r²SCAN run on ordered Ga0.5Al0.5As0.125Sb0.875 in No. 8, Cd(Ga) (site 2 of 4), 12.5% Cd doping finished: a = 14.36 Å, cell parameter along the b axis = 4.297 Å, unit cell dimension c = 15.05 Å, mean dopant–neighbour distance over the 4 closest atoms = 2.761 Å, atomic volume change ΔΩ/Ω0 = 0.979 %
GW (G₀W₀@r2SCAN) run on orthorhombic calcium titanate in No. 62 finished: computed energy band gap = 4.28 eV; vs experiment: band gap 3.5 eV (orthorhombic perovskite)
HSE run on Pb8O13P2 in No. 12 finished: computed bandgap in the monolayer limit = 3.76 eV
r2SCAN + spin-orbit coupling run on Ba3Sb2O6 in No. 2, free holes (remark: The holes are so heavy that they may hop rather than move in bands, which the calculation assumes) finished: absolute Seebeck coefficient S(T = 600 K) at doping level N = 1e+18 cm⁻³ = 696 μV K⁻¹, absolute Seebeck coefficient S(T = 600 K) at doping level N = 1e+19 cm⁻³ = 497 μV K⁻¹, absolute Seebeck coefficient S(T = 600 K) at doping level N = 1e+20 cm⁻³ = 297 μV K⁻¹, absolute Seebeck coefficient S(T = 600 K) at doping level N = 1e+21 cm⁻³ = 79 μV K⁻¹
r²SCAN run on HfCuSiP in P4/nmm finished: CIE L* = 74, a* value = -3, colour coordinate b* = 2, chroma C* = 4
r²SCAN run on Ag2Mg3F8 in C2/m, at 300 K finished: median group velocity vg of the heat carriers in the direction of maximum thermal conductivity = 1.7 km s⁻¹, median lifetime of heat-carrying phonons along the direction of highest thermal conductivity = 3.2 ps
r2SCAN+rVV10 run on 1L-WSeS/1L-WS2 finished: interfacial binding energy (Eb) = 17.8 meV Å⁻², d_int = 3.41 Å, interface dipole potential step = 0.00763 eV
r²SCAN run on Rh2Zr3Si3 in No. 63 finished: mean atoms-in-molecules (AIM) charge on Zr = 1.50 e, mean atoms-in-molecules (AIM) charge on Rh = -1.30 e, mean atoms-in-molecules (AIM) charge on Si = -0.63 e
r²SCAN run on Pt2Ni3Sc4 in No. 12 finished: computed band gap with SOC = 0.00 eV
r2SCAN+rVV10 run on Tl2UPu2S6 in C2/m finished: Pu 6d electron count per atom (filled states) = 2.0, Pu 5f electron count per atom (filled states) = 5.3, barycentre of the filled part of the Pu 5f band referenced to the valence band edge Ev = -0.99 eV, S 3p electron count per atom (filled states) = 4.5, barycentre of the filled part of the S 3p band referenced to the valence band edge Ev = -3.24 eV
HSE run on KCu2(SeO4)2(OH)2 in C2/m finished: computed min. direct gap = 1.53 eV
OFR2 run on Cu2Ni4Co in No. 12 finished: computed energy band gap = 0.00 eV